First-principles data

| Crystal | Space group | System | measured | Functional | Remark | Result |
|---|---|---|---|---|---|---|
| ZnNiTiO4 | Imma | - | - | r2SCAN+U | - | number of 2p electrons per oxygen atom in filled states 5.1; occupied O 2p band center relative to the valence band maximum -3.44 eV |
| LiTl2NpCl6 | P21/c | - | - | r2SCAN+U | - | magnetisation μ_0M 0.17 T |
| Al3O3N | R-3m | calculated at 600 K | - | r2SCAN meta-GGA | - | phonon frequency at 50% of cumulative κ_lat (grain size 100 nm) 185 1/cm; phonon frequency at 90% of cumulative κ_lat (grain size 100 nm) 467 1/cm |
| MgLa2HfO6 | R3 | - | - | RPA@r2SCAN | doubtful: it includes the strain energy of another functional's geometry | formation enthalpy -3.6 eV atom⁻¹ |
| Si(110)/SiO2 interface with interstitial Fe, graded model | - | 1.59×10¹⁴ cm⁻² | - | r2SCAN meta-GGA | energies inside the insulator are largely the cost of charging the slab; an idealized interface; this method failed its lab check | energy of an interstitial in bulk Si relative to the main interface site -0.02 eV; energy of the interstitial configuration at the interface, measured from the primary interface site 0.00 eV; ΔE (substituting for O in bulk SiO2, relative to the main interface site) 2.18 eV; energy of an interstitial in SiO2 away from the interface, relative to the main interface site 2.95 eV |
| Nb2Ni3Cu | P63/mmc | - | - | r2SCAN meta-GGA | - | magnetic moment per atom 0.4 μB per atom |
| PtAu2Sn3 | R-3c | - | - | r2SCAN meta-GGA | - | mean net atomic charge of Pt from Bader analysis -0.92 e; mean net atomic charge of Au from Bader analysis -0.70 e; mean net atomic charge of Sn from Bader analysis 0.77 e |
| Ca2RhCuSn4 | Amm2 | - | - | r2SCAN meta-GGA | - | imaginary part of the interband dielectric function at 0.5 eV 45; imaginary part of the interband dielectric function at 0.75 eV 30; imaginary part of the interband dielectric function at 1 eV 27; imaginary part of the interband dielectric function at 1.25 eV 22; imaginary part of the interband dielectric function at 1.5 eV 19; imaginary part of the interband dielectric function at 2 eV 16 |
| La3B4 | Immm | - | - | r2SCAN meta-GGA | - | ω_p 4.82 eV; rms Fermi velocity ⟨v_F²⟩^(1/2) 5.74 ×10⁵ m/s; product of electrical resistivity ρ and carrier mean free path λ 12.9 ×10⁻¹⁶ Ω m²; lowest Drude plasma frequency 2.26 eV; largest intraband plasma frequency 7.42 eV; product of resistivity and electron mean free path along the most favourable axis 5.73 ×10⁻¹⁶ Ω m² |
| Na3Cr3SiSe8 | R-3m | - | - | r2SCAN meta-GGA | - | Weiss temperature 52 K |
| YAl2N3 | Cmc2_1 | - | - | r2SCAN meta-GGA | - | powder SHG coefficient 2.61 pm/V; maximum second-order NLO coefficient d for co-polarized fundamental and SH waves 3.50 pm/V; Miller δ 0.039 pm/V |
| HfCu8In3 | P3m1 | neutral In vacancy (next to 12 Cu and 4 In), 36-atom cell, from the pure elements | - | r2SCAN meta-GGA | - | formation energy E_f 0.3 eV |
| CdMgS2 | P4/mmm | - | - | M05-2X | - | calculated E_g 3.9 eV |
| V4O3F9 | P1 | - | - | r2SCAN+U | - | average volume per atom 13 A^3/atom |
| PbLa2Br2 | R-3m | - | - | r2SCAN+rVV10 shifted to the HSE06 gap | - | long-wavelength index of refraction 3.47; ε_inf 12.0; n(589 nm) 2.79; birefringence in the long-wavelength limit 0.815; birefringence value (Δn) at λ = 589 nm 1.503; E_onset (direct absorption, α = 1/μm) 0.83 eV |
| NaGdMgWO6 | P2_1 | - | - | r2SCAN meta-GGA | - | Neel temperature 1.8 K; T_MF 4.3 K; Weiss temperature -3.4 K; magnon energy bandwidth 0.35 meV; highest magnon speed 0.13 km s⁻¹ |
| CrRuO4 | I4_1md | - | - | r2SCANh | - | formation enthalpy -1.7 eV atom⁻¹ |
| lead(II) titanate | C2/m | - | - | r2SCAN+rVV10 | - | single-crystal elastic constant C46 18.0 GPa |
| Ta4N5(101) surface | I4/m | outermost layer N, subsurface Ta | - | r2SCAN meta-GGA | - | surface energy per unit area 2.1 J/m^2 |
| chalcopyrite-type LiPN2 | - | - | - | derived from r2SCAN and from AFQMC on cohesion (with the RPA's size correction) | - | cohesive energy per unit volume (AFQMC) 0.5 eV/Å³ |
| Cu2Mn3O8 | C2/m | - | - | r2SCAN+U | without LO-TO splitting | highest Γ-point phonon frequency 689 1/cm |
| PbWF6 | R-3 | - | - | r2SCAN meta-GGA | - | lowest optical phonon frequency at Γ (imaginary shown as negative) 70.50 1/cm |
| dicopper sulfide | Imm2 | - | - | r2SCAN meta-GGA | - | intensity reflection coefficient at 450 nm 39 %; intensity reflection coefficient at 550 nm 34 %; intensity reflection coefficient at 633 nm 31 %; intensity reflection coefficient at 650 nm 31 % |
| Fr2ZrW3O12 | C2 | F on the O site (F_{O}), 4c position, (x, y, z) = (0.13, 0.33, 0.06), growth chemical potentials minimizing the defect's E_form | - | r2SCAN with HSE06 band edges | further charges may be stable | defect formation energy E^f for a mid-gap Fermi level -1.09 eV |
| BiVO3 | Cc | - | BiVO3 (Pm-3m): bulk modulus 165 GPa (synchrotron powder XRD on decompression in a diamond anvil cell) | r2SCAN+U | - | bulk modulus K 124 GPa |
| P6/mmm YSi2(10-10)/Pnma PrScO3(101) interface | - | - | - | r2SCAN+rVV10 | - | minimum distance across the interface d_min 1.69 angstrom; interface dipole (ID) 2.86 eV |
| Na2Mo3Te3O16 | C2 | - | band gap 2.95 eV | r2SCAN meta-GGA | - | calculated E_g 2.8 eV |
| V2MnRu | P4/mmm | (100) surface, ending in 2 V over MnRu and, on the other side, ending in MnRu over 2 V | - | r2SCAN meta-GGA | - | mean surface excess energy per unit area 2.53 J/m^2; mean direction-averaged surface stress (tensile positive) 2.0 N/m |
| Ca2Cu4GeP3 | P-4m2 | - | - | r2SCAN meta-GGA | - | average volume per atom 16 A^3/atom |
| Ba4AuGa | P4/mmm | - | - | r2SCAN+rVV10 | - | magnetisation μ_0M 0.046 T; spin polarisation at the Fermi level -24 % |
| KHCl2 | C2/c | - | - | DFT (PBEsol) | - | Debye characteristic temperature from elastic data 163.2 K |
| Hf3Mo2Pt | P-3m1 | - | - | r2SCAN meta-GGA | - | ρλ along the worst axis 13.7 ×10⁻¹⁶ Ω m² |